{"formula": "SeS2", "sg": "P-3m1, no. 164", "xc": "rev-vdW-DF2", "calculated lowest direct band-gap energy E_dir [eV]": 0.753}
{"formula": "TaVN2 (tantalum vanadium nitride)", "sg": "P-6, no. 174", "xc": "LDA", "calculated band gap [eV]": 0.00}
{"formula": "Co2Te3 (cobalt telluride)", "sg": "R-3c, no. 167", "xc": "r2SCAN+SOC", "Co orbital moment for magnetization along the c axis [μB]": 0.056, "m_orb(Co) for M ∥ a [μB]": 0.069}
{"formula": "Tc3NiP4", "sg": "Pm", "xc": "r2SCAN", "occupation n_4d per Tc atom": 6.2, "normalized first moment of the occupied Tc 4d projected density of states about E_F [eV]": -3.19, "occupation n_3d per Ni atom": 8.8, "normalized first moment of the occupied Ni 3d projected density of states about E_F [eV]": -2.69, "occupation n_3p per P atom": 3.4, "normalized first moment of the occupied P 3p projected density of states about E_F [eV]": -5.14}
{"formula": "GeO", "sg": "Pbcm, no. 57", "xc": "r2SCAN+rVV10", "energy above the convex hull [meV/atom]": 278, "cohesive energy [eV per atom]": 4.60, "volumetric mass density [g cm⁻³]": 4.96}
{"formula": "KMnF4·H2O", "sg": "C2/c", "xc": "r2SCAN+U", "occupation n_3p per K atom": 6.0, "mean energy of the filled potassium 3p states measured from the valence band edge [eV]": -11.54, "occupation n_3d per Mn atom": 4.8, "mean energy of the filled manganese 3d states measured from the valence band edge [eV]": -3.65, "occupation n_2p per O atom": 5.0, "mean energy of the filled oxygen 2p states measured from the valence band edge [eV]": -4.57}
{"formula": "CaPtCuSi2 (calcium platinum copper silicide)", "sg": "I-4m2, no. 119", "xc": "PBEsol", "density of electronic states g(E) within roughly 0.2 eV on either side of the Fermi level [states/eV per atom]": 0.448, "polycrystalline shear modulus in the Voigt-Reuss-Hill approximation [GPa]": 51.91, "E_VRH [GPa]": 135.9, "C11 [GPa]": 187.2, "C12 [GPa]": 58.81, "C13 [GPa]": 95.20}
{"formula": "Tl2Te (thallium telluride)", "sg": "P-3m1, no. 164", "xc": "r2SCAN+rVV10", "calculated smallest direct band-gap energy E_g,dir [eV]": 1.04}
{"formula": "Al5C3N", "sg": "P63/mmc, no. 194", "xc": "r2SCAN's bands fitted to HSE06's (with spin-orbit coupling)", "HSE06 band gap of the underlying bands, including spin–orbit coupling [eV]": 2.31}
{"formula": "A15 Nb3Ga", "sg": "Pm-3n, no. 223", "case": "(100) facet, a half-occupied layer of Nb termination above Nb2Ga", "xc": "r2SCAN", "mean surface excess energy per unit area [J m⁻²]": 2.16, "directionally averaged mean tensile surface stress f [N/m]": 2.6}
{"formula": "intermetallic HfNi4Ir", "sg": "F-43m, no. 216", "xc": "r2SCAN", "Drude plasma frequency [eV]": 2.97, "√⟨v_F²⟩ [×10⁵ m/s]": 2.57, "ρλ [×10⁻¹⁶ Ω m²]": 15.6, "spin polarization of the current [%]": 11}
{"formula": "TiSi2-type TiGe2", "case": "+1% isotropic strain within the (001) plane", "xc": "HSE03", "volume per atom [Å³ per atom]": 16.0, "observed": "unstrained TiGe2 (Fddd): volume 15.97 Å³/atom (diffraction)"}
{"formula": "Mo9Se11", "sg": "P63/m", "xc": "r2SCAN", "modulus of rigidity [GPa]": 16, "elastic modulus (E) [GPa]": 43}
{"formula": "Ba5SrS6 (barium strontium sulfide)", "sg": "C2/m, no. 12", "case": "n-type conduction", "xc": "r2SCAN+SOC", "thermoelectric power (TEP) at 600 K with doping of 1e+18 per cubic centimetre [μV/K]": -592, "thermoelectric power (TEP) at 600 K with doping of 1e+19 per cubic centimetre [μV/K]": -394, "thermoelectric power (TEP) at 600 K with doping of 1e+20 per cubic centimetre [μV/K]": -204, "thermoelectric power (TEP) at 600 K with doping of 1e+21 per cubic centimetre [μV/K]": -59}
{"formula": "V2FeB2 (vanadium iron boride)", "sg": "P4/mbm, no. 127", "xc": "r2SCAN", "L*": 78, "a*": 1, "CIE b*": 1, "chroma in the CIE L*a*b* colour space": 2}
{"formula": "RbReO4 (rubidium rhenium oxide)", "sg": "I41/a, no. 88", "xc": "r2SCAN+rVV10", "modulus of rigidity [GPa]": 12, "elastic modulus (E) [GPa]": 30}
{"formula": "intermetallic NiPt5", "sg": "P4/mmm, no. 123", "xc": "r2SCAN", "on-site magnetic moment m_Ni [μB]": 1.09}
{"formula": "MgP2O6", "sg": "C2/c, no. 15", "case": "Cl dopant on an O site, on the 8f position with (x, y, z) = (0.03, 0.38, 0.4)", "xc": "HSE06", "ε(+1/-1) − E_v [eV]": 5.08, "E_c − ε(+1/-1) [eV]": 2.66}
{"formula": "Ti(0001) grown on Ge(111), coincidence cell 2", "xc": "r2SCAN+rVV10", "minimum atom–atom distance between film and substrate [Å]": 2.57, "interface dipole barrier [eV]": -0.366}
{"formula": "Cd5TeSe4", "sg": "P3m1", "xc": "perturbation theory (r2SCAN)", "AMSET input high-frequency relative permittivity": 6.7}
{"formula": "intermetallic Pt2FeAl", "sg": "I4/mmm, no. 139", "xc": "r2SCAN", "stiffness coefficient c11 [GPa]": 301, "stiffness coefficient c12 [GPa]": 193, "stiffness coefficient c13 [GPa]": 154, "stiffness coefficient c33 [GPa]": 314, "stiffness coefficient c44 [GPa]": 89.8, "stiffness coefficient c66 [GPa]": 135}
{"formula": "CePd6O8 (cerium palladium oxide)", "sg": "Cmmm, no. 65", "xc": "r2SCAN", "calculated band gap [eV]": 0.00}
{"formula": "BPS4", "sg": "I222, no. 23", "case": "F dopant on a S site", "xc": "r2SCAN+rVV10 with HSE06 band edges", "ε(+1/0) − E_v [eV]": 1.02, "E_c − ε(+1/0) [eV]": 2.07, "ε(0/-1) − E_v [eV]": 1.66, "E_c − ε(0/-1) [eV]": 1.43}
{"formula": "BaAg2SiTe3Se", "sg": "P1, no. 1", "case": "n-type conduction", "xc": "HSE06+SOC", "thermoelectric power (TEP) at 900 K with doping of 1e+18 per cubic centimetre [μV/K]": -185, "thermoelectric power (TEP) at 900 K with doping of 1e+19 per cubic centimetre [μV/K]": -314, "thermoelectric power (TEP) at 900 K with doping of 1e+20 per cubic centimetre [μV/K]": -149}